First-principles data

Compound & Space group & System & observed & Method & Remark & Calculated band gap [eV] \\
\hline
double perovskite Ba$_{2}$MnMoO$_{6}$ & - & - & - & HSE06 hybrid DFT & - & 2.4 \\
ordered PbS$_{0.5}$Se$_{0.5}$ & - & 2D sheet & - & WC & - & 1.3 \\
AuCu$_{8}$Ni$_{2}$(001) & C2/m & t$_{film}$ = 11.0 Å & - & HSE06 hybrid DFT & - & 0.0 \\
AlAuSSe & P2 & - & - & sX-LDA & - & 1.5 \\
CsPo2O6 & Fd-3m & - & - & r2SCAN meta-GGA & - & 0.0 \\
NpO$_{6}$RbV & C2 & - & - & HSE06 hybrid DFT & - & 3.6 \\
AlCd$_{3}$O$_{6}$Sc & R3m & in the ScZn$_{3}$AlO$_{6}$ lattice & - & evGW0@PBEsol & - & 2.5 \\
KCdGeAs2 & P-1 & - & - & HSE06 hybrid DFT & - & 1.3 \\
O$_{8}$Pb$_{3}$Sr$_{2}$ & C2/m & - & - & HSE06 hybrid DFT & - & 2.5 \\
wurtz-kesterite Ag$_{2}$S$_{4}$SiZn & - & - & optical gap = 3.28 eV (at an unstated temperature, by diffuse reflectance spectroscopy) & DD-RSH-CAM with spin-orbit coupling & - & 3.5 \\
BaIn$_{2}$O$_{4}$ & Pnma & - & BaIn2O4 (monoclinic, P21/c): band gap = 2.8 eV (powder, diffuse reflectance) & HSE06 hybrid DFT & - & 3.4 \\
Si3C & P3m1 & at 20 GPa & - & HSE06 hybrid DFT & - & 0.0 \\
Co$_{2}$MnRu$_{3}$ & Amm2 & - & - & BLYP & - & 0.0 \\
GeSeTe$_{3}$Zr & Cmc2$_{1}$ & - & - & rVV10 & - & 0.4 \\
ordered Cd$_{0.75}$Zn$_{0.25}$Te & Pmm2 & - & - & HSE06 hybrid DFT & - & 1.6 \\
Au$_{2}$MgSe$_{4}$Si & Pmn2$_{1}$ & - & - & HSE06 hybrid DFT & - & 2.1 \\
CoGa$_{2}$KMnP & P4/nmm & - & - & r2SCAN meta-GGA & - & 0.0 \\
CaNiSn & P2$_{1}$/c & - & - & HSE06 hybrid DFT & - & 0.0 \\
CuInPdZr & P4/nmm & - & - & r2SCAN meta-GGA & - & 0.0 \\
Hf$_{3}$InN$_{2}$ & P6$_{3}$/mmc & - & - & HSE06 hybrid DFT & - & 0.0 \\
BeCu2GeS4 & I-4 & -1.5% biaxial strain in the (001) plane & - & evGW@r2SCAN & - & 2.5 \\
I$_{2}$O$_{8}$Pr$_{2}$Ti$_{3}$ & Pbcn & - & - & HSE06 hybrid DFT & 4f levels left out & 3.1 \\
TlBa3US6 & R-3c & - & - & HSE06 hybrid DFT & - & 2.1 \\
Cu$_{2}$MnSiTe$_{4}$ & I$\bar{4}$2m & - & - & HSE06 hybrid DFT & - & 1.5 \\